Computed values

Cs4AsH in C2/c; r2SCAN+rVV10; volume 40 Å3/atom
MgIn₂Se₂S₂ in No. 166; the study of doping limits (r2SCAN+rVV10, against HSE06's band edges); n-type doping limit below the conduction band minimum -0.21 eV; p-type Fermi-level pinning energy above the valence-band maximum 1.48 eV; higher of the two doping limits, each measured into the gap from its band edge 1.48 eV
Rb₃EuF₆ in No. 166; HSE06; calculated band gap 5.3 eV
BaYFeO₄ in No. 62; r2SCAN+U; upper limit of the phonon spectrum 710 cm⁻¹; highest Γ-point LO phonon wavenumber 710 cm⁻¹; mean phonon frequency 295 cm⁻¹; Debye temperature from the mean phonon frequency 566 K; maximum phonon gap 47 cm⁻¹; ZPVE 54.9 meV per atom
ScSbS₃ in No. 62, carriers: electrons; HSE06; smallest vertical energy difference, up to 5 eV, between the electron band and the next band near the conduction band edge in HSE06 0.10 eV; limited conduction-band DOS effective mass from HSE06 0.71 m0
NiGeF4 in C2/c, at 3 GPa; LDA; calculated band gap 0.8 eV
SrScInO₄ in No. 26; r2SCAN; net spin moment 0.0 Bohr magnetons per atom
gadolinium scandate in No. 167; r2SCAN; ΔE_hull 76 meV per atom; cohesion energy 7.04 eV/atom; mass density 6.58 g cm⁻³; vs experiment: GdScO3 (perovskite, Pnma): density = 6.638 g/cm³ (from unit-cell volume)
Ti₄FeCo in No. 123; r2SCAN; ħω_p (intraband, unscreened) 3.90 eV; smallest eigenvalue of the unscreened plasma frequency tensor 3.35 eV; lowest plasmon energy ħω_pl 10.02 eV; absorptance averaged over the solar spectrum in the opaque limit 42 %; daylight transmission at 10 nm thickness 18 %; hyperbolic window width 0.00 eV
LiYCoF6 in P42nm; r2SCAN+U; average Li Bader charge 0.93 e; average Y Bader charge 2.40 e; average Co Bader charge 1.55 e; average F Bader charge -0.81 e
Ti₂Ta₂Mo₃ in No. 12; r2SCAN; D(EF) with spin-orbit interaction 1.05 per eV per atom
Rb₂NiFeS₄ in No. 70; r2SCAN; average spin moment per Ni atom including induced moments 1.7 Bohr magnetons; average spin moment per Fe atom including induced moments 3.69 Bohr magnetons
C₁₉H₁₅NO₂ in No. 2; r2SCAN+rVV10; DOS effective mass md* of the conduction band 3.4 m0; electron effective density of states (Nc) at room temperature 1.6e+20 per cm³; energy difference between the first and second conduction bands 0.09 eV; hole mass 9.7 m0; valence band DOS mass 7.4 m0; hole effective density of states (Nv) at room temperature 5e+20 per cm³
Rb2Hg3Te4 in Pbcn; r2SCAN+rVV10; me* along c 0.15 m0; electron effective mass along the b axis 0.19 m0; electron effective mass along the a axis 0.29 m0
Hf2WO7 in P1; r2SCAN+rVV10; net spin moment 0.0 Bohr magnetons per atom
CaCrNiP2 in I-4m2; r2SCAN; Vzz(P) -2.54 ×10²¹ V/m²; asymmetry parameter of the electric field gradient at P 0.86
NiCu₄Au in No. 12; r2SCAN; stiffness matrix element C46 -8.2 GPa
Sr2MnHfO6 in C2/m, at 300 K; r2SCAN+U; median heat-carrier MFP 4.1 nm; v_median of heat-carrying phonons 2.7 km s⁻¹; median phonon scattering time for heat-carrying modes 1.9 ps
NbCr3 in Immm, on the lattice of VCr3; PBEsol; frequency of the lowest Γ-point optical mode (negative values denote imaginary frequencies) 232.2 cm⁻¹
B-Ta2O5 in C2/c, Au on Ta's site; DD-RSH-CAM; trap level Et − Ev (+/0) 1.97 eV; trap depth Ec − Et (+/0) 3.74 eV; trap level Et − Ev (0/-) 2.34 eV; trap depth Ec − Et (0/-) 3.36 eV; trap level Et − Ev (-/2-) 2.42 eV; trap depth Ec − Et (-/2-) 3.29 eV
stillwellite-type calcium borophosphate; r2SCAN (remark: has imaginary modes; without LO-TO splitting); ω_max(Γ) 1225 cm⁻¹; vs experiment: highest zone-centre phonon = 1230 cm⁻¹ (powder, FTIR absorption)
CsAuThTe3 in Cmcm; r2SCAN+rVV10; CBM effective mass 1.20 m0
KLaGeS₄ in No. 4, Ge_S⁰ (site 3 of 4), 28-atom simulation cell; r2SCANh; calculated largest energy gap near the Fermi level 1.003 eV; calculated energy separation between the highest filled and lowest empty states 0.954 eV; vs experiment: undoped KLaGeS4 (P21): band gap = 3.34 eV
CsCl-type RuSi in Pm-3m, +3.38% shear strain between [110] and [001]; HSE06 (remark: without LO-TO splitting); ω_max(Γ) 273 cm⁻¹
SrPo₃ in No. 12; r2SCAN; E_form -0.8 eV/atom
Li3Zn2 in R-3m; r2SCAN; number of electrons in occupied 3d states per Zn atom 10; occupied Zn 3d band center relative to the Fermi level -7.22 eV
beta-Ga2O3 in C2/m, C on O's site next to Mg on Ga's site; PBE0 (remark: C_O–Mg_Ga(+5) has rearranged away from the named sites; C_O–Mg_Ga(+5) may not be converged; the host may rearrange around C_O–Mg_Ga(+5); C_O(+5) may not be converged); binding energy Eb ((C_O-Mg_Ga)⁵⁺ formed from C_O⁵⁺ + Mg_Ga⁰, positive if bound) 3.94 eV
Ni3Rh3S8 in R-3m; r2SCAN; calculated band gap 0.0 eV
MgPdF₆ in No. 163, temperature: 600 K; r2SCAN; frequency below which phonons contribute 50% of κL in 100 nm grains 73 cm⁻¹; frequency below which phonons contribute 90% of κL in 100 nm grains 232 cm⁻¹
cesium hydrosulfide in No. 87, (1 1 0) slab, outermost layer half a layer of Cs₂S₂, subsurface H, from the bulk band edges; r2SCAN+rVV10; surface electron affinity (EA) 0.9 eV
CaY₂Au in No. 63; r2SCAN; Vzz(Ca) -1.27 ×10²¹ V/m²; asymmetry parameter of the electric field gradient at Ca 0.44; unsigned quadrupole coupling constant (QCC) of Ca 1.25 MHz; maximum calcium nuclear quadrupole resonance (NQR) frequency 0.263 MHz; Vzz(Y) 1.52 ×10²¹ V/m²; asymmetry parameter of the electric field gradient at Y 0.24
SnP₄O₁₁ in No. 64, (1 1 0) slab, outermost layer O (out of PO₂), subsurface PO (out of PO₂) and PO₂, from the bulk band edges; HSE06; E_vac − E_VBM 8.4 eV